Calculated properties

Compound & Space group & Case & Functional & Remark & Result & expt. \\
\hline
HgSnBi2 & R-3m, rhombohedral & - & PET-OMat-S (machine-learned potential) & doubtful: it relaxed to a cell whose proportions differ from the given one's by over 8% & lowest optical-branch frequency at the BZ center (negative for an imaginary mode) 43.62 cm⁻¹ & - \\
Ag2S & Pn-3m & - & HSE06 & - & calculated smallest direct band-gap energy E_g,dir 2.73 eV; calculated band gap including spin-orbit coupling 2.62 eV & Ag2S (P21/c): band gap = 1.0 eV (diffuse reflectance spectroscopy), band gap = 1.1 eV (approximate) \\
CaCuP2O7 & P-1, triclinic & - & HSE06 & - & largest magnitude of the magnetisation integrated over one Cu-centred atomic sphere 0.79 Bohr magnetons & - \\
Ca27PdC27Se8 & P-6m2, hexagonal & - & B3LYP & - & calculated band gap including spin-orbit coupling 2.21 eV; ρ 2.90 g/cc; formation energy ΔE_cp relative to the most competing phases 86 meV atom⁻¹ & - \\
BiGeAsO6 & P312, trigonal & - & a fit to the RPA's screening (on r2SCAN's bands) & - & inverse range of the dielectric screening 1.40 Å⁻¹ & - \\
Mn2FeAlC & P4/mmm, tetragonal & - & r2SCAN & - & magnetic moment 0.00 Bohr magnetons per atom & - \\
Cu2ZnSnTeSe3 & P1, triclinic & - & r2SCAN & - & shear modulus 26 GPa; Young's modulus 69 GPa & - \\
tetragonal BaTiO3 & P4mm, tetragonal & substitutional N on the O site (N_O), 2c site (0.5, 0, 0.52) & r2SCAN with HSE06 band edges & By its imaginary polar vibration the perfect crystal would distort at 0 K, and these numbers are for the undistorted form & ZPL (e⁻ capture at q = 0) 1.84 eV; lattice relaxation energy for electron capture by the 0 charge state 1.03 eV; average phonon energy for electron capture in charge state 0 59 meV; lower bound on the Huang–Rhys factor S for electron capture in charge state 0 17.6; configuration-coordinate crossing-point barrier for electron capture by the 0 charge state 0.16 eV; PL peak position for radiative electron capture by the 0 charge state 0.81 eV & - \\